Simulation summary

Formula, Space group, System, observed, Functional, Result
magnesium antimonide (Mg3Sb2), "P-3m1, trigonal", +2% strain applied along the [11-20] axis, "unstrained Mg3Sb2 (La2O3 type, P-3m1): a = 4.582, c = 7.243 Å (alpha form); unstrained Mg3Sb2 (P-3m1): density 4.088 g/cm³ (298 K)", r2SCAN, lattice constant a 4.557 Å; lattice constant c 7.226 Å; density 3.985 g/cm³; mean distance to the nearest neighbour 2.867 Å; shortest distance from Sb to its first shell of neighbours 2.823 Å; longest distance from Sb to its first shell of neighbours 3.165 Å
wurtzite boron phosphide, -, under biaxial strain of -1% in the (0001) plane, "unstrained BP (cubic, F-43m): density 2.9 g/cm³ (298 K)", PBEsol, lattice constant a 3.148 Å; lattice constant c 5.282 Å; density 3.062 g/cm³; mean distance to the nearest neighbour 1.937 Å; shortest distance from B to its first shell of neighbours 1.937 Å; longest distance from B to its first shell of neighbours 1.970 Å
rocksalt calcium oxide, -, -, "a = 4.811 Å, density 3.32 g/cm³ (theoretical density)", PBEsol, lattice constant a 4.776 Å; density 3.419 g/cm³; mean distance to the nearest neighbour 2.388 Å; mean distance from O to its 6 nearest neighbours 2.388 Å
rocksalt barium sulfide, "Fm-3m, cubic", under biaxial strain of -0.75% in the (111) plane, "unstrained BaS (Fm-3m): a = 6.384 Å, density 4.25 g/cm³ (given as specific gravity)", PBEsol, lattice constant a 6.325 Å; density 4.447 g/cm³; mean distance to the nearest neighbour 3.162 Å; shortest distance from Ba to its first shell of neighbours 3.162 Å; longest distance from Ba to its first shell of neighbours 3.162 Å; strain normal to the (111) plane 0.717 %
MoCoNiCu, I-4m2, -, -, PBEsol, lattice constant a 3.542 Å; lattice constant c 7.407 Å; density 9.901 g/cm³; mean distance to the nearest neighbour 2.505 Å
SrCdF4, "R-3m, rhombohedral", "silver substituting for strontium (Ag_Sr), site fraction 1/4", -, PBEsol, lattice constant a 3.991 Å; lattice constant c 18.66 Å; mean distance from the doped site to its 8 nearest neighbours 2.406 Å; change in volume per atom -0.914 %
calcite calcium carbonate, "R-3c, rhombohedral", +1.5% strain applied along the [0001] axis, "unstrained CaCO3 (calcite, R-3c): a = 4.99, c = 17 Å, density 2.72 g/cm³ (from specific gravity)", PBEsol, lattice constant a 4.987 Å; lattice constant c 17.11 Å; density 2.706 g/cm³; mean distance to the nearest neighbour 1.507 Å; shortest distance from O to its first shell of neighbours 1.295 Å; longest distance from O to its first shell of neighbours 1.295 Å
matlockite-type BaFCl, -, pressurized to 6 GPa, "BaFCl (P4/nmm) at ambient pressure: a = 4.394, c = 7.225 Å (diffraction); BaFCl (tetragonal, P4/nmm) at ambient pressure: density 4.51 g/cm³ (291 K)", PBEsol, lattice constant a 4.214 Å; lattice constant c 6.970 Å; density 5.147 g/cm³; mean distance to the nearest neighbour 2.727 Å; shortest distance from Cl to its first shell of neighbours 3.040 Å; longest distance from Cl to its first shell of neighbours 3.237 Å